First-principles data

[r2SCAN + spin-orbit coupling] AgGaSeS (space group Cc, No. 9): spin splitting of the valence band = 14 meV, coefficient α of the SOC-induced valence-band spin splitting = 0.25 eV Å, CB spin splitting = 0.00 meV, conduction band spin splitting parameter α_c = 0.14 eV Å
[r2SCAN meta-GGA] Pd₈Cu₂Si (space group C2/m, No. 12): Fermi-level density of states = 0.50 per eV per atom
[r2SCAN+rVV10] Ba₂CdSbP (space group P2₁/m, No. 11): hull distance = 26 meV atom⁻¹, cohesive energy of the solid = 3.48 eV atom⁻¹, calculated density = 5.06 g/cc, formation enthalpy with spin-orbit coupling = -1.057 eV atom⁻¹
[RPBE] K₂CuIn₃Se₆ (space group C2/c, No. 15) (remark: it relaxed far from the starting structure): volume = 32.6 Å³ per atom [observed: volume = 28.88 Å³/atom (293 K, diffraction)]
[r2SCAN meta-GGA] ScMo₅ (space group Cmmm, No. 65): resistivity × MFP, worst axis = 13.3 ×10⁻¹⁶ Ω m²
[r2SCAN meta-GGA] Sc3CoAl3Si2 (space group P-62m): 3p orbital population per Si atom (occupied states) = 3.2, occupied Si 3p band center relative to the Fermi level = -3.32 eV
[r2SCAN meta-GGA] LaAu₅In (space group I4̄m2, No. 119): formation enthalpy = -0.57 eV atom⁻¹
[r2SCAN meta-GGA] cubic perovskite barium ruthenate, T = 600 K: median phonon mean free path for heat conduction = 5.6 nm, median velocity of the phonons responsible for heat conduction = 3.2 km s⁻¹, median heat-carrier lifetime = 2.5 ps
[DFT (PBEsol)] MoAu2 (space group Immm): bulk modulus B_0 = 219 GPa
[r2SCAN+U] wolframite-type iron(III) niobate, T = 300 K: lattice thermal conductivity = 8.0 W/(m K), κ_lat without phonon-isotope scattering = 8.0 W/(m K), phonon thermal conductivity κ_ph in grains of size 100 nm = 5.6 W/(m K), lattice thermal diffusivity = 2.8 mm²/s, C_V per unit volume = 2.86 MJ/(m³ K), specific-heat-weighted anharmonic phonon linewidth in percent of frequency = 2.1
[r2SCAN+rVV10] CuSn₂TeS₃ (space group R3̄m, No. 166), recoil-free γ-ray resonance absorption by tin-119: average Mössbauer isomer shift (IS) referenced to CaSnO₃ or SnO₂ = 2.11 mm/s
[r2SCAN meta-GGA] Na₂Ti₂Sb₂O (space group I4/mmm, No. 139): formation enthalpy = -1.25 eV atom⁻¹
[r2SCAN meta-GGA] Sr2CaPt4In3 (space group P-4m2): volume = 24.2 Å³ per atom
[PBEsol, at the ground state's structure] Y₁₄H₃O₁₄F₁₁ (space group R3, No. 146), site: Y1: estimated depth of the Ce³⁺ 5d level below the conduction band edge = 0.84 eV
[r2SCAN+rVV10] beta-indium monoselenide: zz component of the In electric-field-gradient tensor in its principal axis system = -11.9 ×10²¹ V/m², electric field gradient asymmetry η at the indium nucleus = 0.00, magnitude of e²qQ/h at the In site = 222 MHz, highest-frequency In NQR line = 37.0 MHz, zz component of the Se electric-field-gradient tensor in its principal axis system = -6.84 ×10²¹ V/m², electric field gradient asymmetry η at the selenium nucleus = 0.00
[r2SCAN meta-GGA] Sc₄Pt₂In (space group P6₃/mmc, No. 194): zz component of the In electric-field-gradient tensor in its principal axis system = 20.1 ×10²¹ V/m², electric field gradient asymmetry η at the indium nucleus = 0.00, magnitude of e²qQ/h at the In site = 374 MHz, highest-frequency In NQR line = 62.4 MHz
[r2SCAN meta-GGA] Sc5Ir6Ga (space group Immm) (remark: metallic, and in good metals electrons carry most of the heat): bulk/shear modulus ratio = 2.13, speed of longitudinal sound waves = 4.96 km s⁻¹, transverse wave speed c_T = 2.67 km s⁻¹, Debye sound velocity v_D = 2.98 km s⁻¹, Debye temperature (Θ_D) = 351 K, theoretical minimum κ_L = 0.90 W/(m K)
[HSE06 with spin-orbit coupling] BaPd(IO₃)₄ (space group P1, No. 1), structure from r2SCAN relaxation: computed bandgap energy = 3.76 eV [observed: band gap = 1.97 eV (UV-vis diffuse reflectance)]
[r2SCAN meta-GGA] lithium monophosphide (LiP) (space group P2₁/c, No. 14): bulk/shear modulus ratio = 1.48, speed of longitudinal sound waves = 6.34 km s⁻¹, transverse wave speed c_T = 3.78 km s⁻¹, Debye sound velocity v_D = 4.19 km s⁻¹, Debye temperature (Θ_D) = 498 K, theoretical minimum κ_L = 1.2 W/(m K)
[r2SCAN meta-GGA] Zr₃SnO₈ (space group I4̄2m, No. 121), neutral oxygen vacancy, Wyckoff 8i, x = 0.24, y = 0.24, z = 0.4, oxygen-rich growth (remark: Another defect let the crystal relax to a form that is 2 meV per atom lower, so the crystal is unstable at 0 K): unrelaxed E_form = 5.11 eV, change in net magnetic moment = 0.0 μB
[HSE06 hybrid DFT] fresnoite-type barium titanium germanate (space group P4bm, No. 100): computed bandgap energy = 5.57 eV
[r2SCAN with HSE06 band edges] B1 magnesium oxide, silver at an interstitial site: zero-phonon transition energy for electron capture by the q = +2 defect = 5.39 eV, Franck–Condon relaxation energy on electron trapping by the +2 charge state = 1.13 eV, mean energy of the phonons coupled to electron capture by a center of charge +2 = 69 meV, classical electron capture barrier for charge state +2 = 4.00 eV, peak emission energy E_em for electron capture at charge +2 (if radiative) = 4.26 eV, PL FWHM (300 K, electron capture, initial charge +2) = 0.71 eV
[r2SCAN meta-GGA] NbPt3 (space group Pmmn), (100) surface, ending in NbPt3 over NbPt3: direction-averaged surface stress (tensile positive) = 3.4 N/m
[r2SCAN meta-GGA] K₄IrO₄ (space group C2/m, No. 12): m_e* = 21.00 m0